First-principles data

cubic RhZrSb in F-43m, cubic
functional: r2SCAN
theoretical smallest valence-to-conduction band gap at the same k-point: 2.224 eV

GePb2Te3 in C2/m, on the lattice of GeSn2Te3
functional: HSE06
theoretical smallest valence-to-conduction band gap at the same k-point: 0.888 eV

cubic Al₂RuHf in F-43m, cubic
functional: PBEsol
remark: doubtful: the gap is so narrow that the bands may be crossed or inverted
theoretical smallest valence-to-conduction band gap at the same k-point: 0.079 eV

monoclinic Zn₃Cd₃S₂Se₄ in Pm, monoclinic, -0.8% equibiaxial strain in (001)
functional: HSE06
theoretical smallest valence-to-conduction band gap at the same k-point: 1.747 eV

hexagonal PtS₂ in P6₃mc, hexagonal
functional: r2SCANh
theoretical smallest valence-to-conduction band gap at the same k-point: 1.790 eV

rhombohedral Al₄InPAs₄ in R3m, rhombohedral, -0.75% uniaxial strain parallel to [0001]
functional: HSE06
theoretical smallest valence-to-conduction band gap at the same k-point: 1.934 eV

tetragonal AgRb₃Br₂ in I4/mmm, tetragonal
functional: HSE06
theoretical smallest valence-to-conduction band gap at the same k-point: 2.195 eV

ZrTiSnSe6 in P3m1, +0.5% uniaxial strain along [0001]
functional: TPSS
remark: doubtful: the gap is so narrow that the bands may be crossed or inverted
theoretical smallest valence-to-conduction band gap at the same k-point: 0.275 eV

rhombohedral ScGe₃O₆H₃ in R3m, rhombohedral, P = 6 GPa
functional: BLYP
theoretical smallest valence-to-conduction band gap at the same k-point: 2.139 eV

cubic Si₃N₄
functional: HSE12s
theoretical smallest valence-to-conduction band gap at the same k-point: 4.948 eV
observed: band gap 4.8 eV (cubic spinel, powder, soft X-ray absorption and emission spectroscopy)

tetragonal MgAg₂GeS₄ in I-42m, tetragonal
functional: HSE06
theoretical smallest valence-to-conduction band gap at the same k-point: 2.368 eV
hole eff. mass (directional harmonic avg.): 2.512 m_e

cubic Cs₂SiF₆ in Fm-3m, cubic, +2% equibiaxial strain in (111)
functional: HSE06
theoretical smallest valence-to-conduction band gap at the same k-point: 8.968 eV
E_strain: 1.193 meV/atom
mean biaxial stress (tension positive): 0.452 GPa

orthorhombic ordered AlP₀.₅Sb₀.₅ in Pmc2₁, orthorhombic, -1.2% uniaxial strain parallel to [001]
functional: LDA
theoretical smallest valence-to-conduction band gap at the same k-point: 0.731 eV

3R-MoSe₂ in R3m, rhombohedral
functional: rev-vdW-DF2
theoretical smallest valence-to-conduction band gap at the same k-point: 1.485 eV
observed: MoSe2 (P63/mmc): smallest direct gap 1.57 eV (300 K, A exciton transition energy, exciton binding not added)

orthorhombic Zn₄PbTe₅ in Imm2, orthorhombic
functional: SG4
theoretical smallest valence-to-conduction band gap at the same k-point: 1.597 eV

monoclinic V₂MgO₆ in C2/m, monoclinic, -0.8% equibiaxial strain in (001)
functional: optB86b-vdW
remark: doubtful: this method may have relaxed the cell to another structure than the given one
theoretical smallest valence-to-conduction band gap at the same k-point: 2.779 eV

orthorhombic CdMg₃CsP₃ in Pmm2, orthorhombic, same cell size and shape as CsMg₃CdAs₃
functional: HSE06
theoretical smallest valence-to-conduction band gap at the same k-point: 2.082 eV

AlSb in P42/mnm, -0.5% uniaxial strain along [110]
functional: HSE06
theoretical smallest valence-to-conduction band gap at the same k-point: 1.517 eV
E_strain: 0.137 meV/atom
tension-positive uniaxial stress: -0.274 GPa
observed: AlSb (F-43m): smallest direct gap 2.22 eV (single crystal, 300 K, p-type, electroreflectance)

C4N4O4Sn in P21/c
functional: B3LYP
theoretical smallest valence-to-conduction band gap at the same k-point: 5.873 eV

Y6WO12 in R-3, at 12 GPa
functional: DD-RSH-CAM
theoretical smallest valence-to-conduction band gap at the same k-point: 5.457 eV
optical transition energy (median): 11.90 eV

Sc4In3N7 in I4/mmm, I4/mmm order with 57% unlike pairs
functional: TPSS
theoretical smallest valence-to-conduction band gap at the same k-point: 0.637 eV

tetragonal Ba₂SeH₂ in I4/mmm, tetragonal, +0.8% uniaxial strain parallel to [100]
functional: vdW-DF3-opt2
theoretical smallest valence-to-conduction band gap at the same k-point: 2.010 eV

rhombohedral CdPb₄STe₄ in R-3m, rhombohedral, +1% uniaxial strain parallel to [1-100]
functional: PBEsol
theoretical smallest valence-to-conduction band gap at the same k-point: 0.553 eV

cubic ordered Sc₀.₂₅Ga₀.₇₅N in P-43m, cubic
functional: AM05
theoretical smallest valence-to-conduction band gap at the same k-point: 2.597 eV

hexagonal SnSSe in P6₃mc, hexagonal
functional: optB88-vdW
theoretical smallest valence-to-conduction band gap at the same k-point: 0.773 eV